compound & symmetry & system & experiment & method & remark & result \\
\hline
Li4NbFe3O12 & P2 & neutral antisite lithium on the iron sublattice (LiFe) (site 3 of 3), 40 atoms per supercell & - & HISS & not the ground state & calculated energy gap between occupied and unoccupied states 1.627 eV; total spin magnetic moment of the cell 15 μB; maximum local spin moment 2.856 μB \\
Co2HfGa & Fm-3m & - & - & r2SCAN meta-GGA & - & average vacancy-set energy 1.27 eV \\
KLiO & Cmce & - & - & DFT (PBEsol) & - & E_f -1.45 eV atom⁻¹ \\
V6Zn2C & I4/mmm & - & - & PET-OMat-S (machine-learned potential) & - & volume per atom 12.9 Å³/atom \\
As2S3 (arsenious sulfide) & Pnma & - & As2S3 (phase not stated): cohesive energy = 3.32 eV per atom (heats of formation), density = 3.5 g/cm³ & r²SCAN+rVV10 & - & ΔE_hull 46 meV atom⁻¹; cohesive energy per atom 3.20 eV atom⁻¹; ρ_calc 3.71 g cm⁻³ \\
MgAu4 & I4/m & - & - & r2SCAN meta-GGA & - & unscreened plasma frequency 7.79 eV; root-mean-square Fermi velocity 12.3 ×10⁵ m/s; ρλ 10.1 ×10⁻¹⁶ Ω m²; plasma frequency along the direction where it is lowest 7.68 eV; ħω_p (max) 7.85 eV; ρλ along the most favorable axis 9.90 ×10⁻¹⁶ Ω m² \\
famatinite-type Cu3SbSe4 & - & - & volume = 22.59 Å³/atom (diffraction) & r2SCAN meta-GGA & - & volume per atom 22.7 Å³/atom \\
MgNi3N & Pm-3m & - & - & r2SCAN meta-GGA & - & real dielectric function ε1(633 nm) 1.4; ε2 at 633 nm 11 \\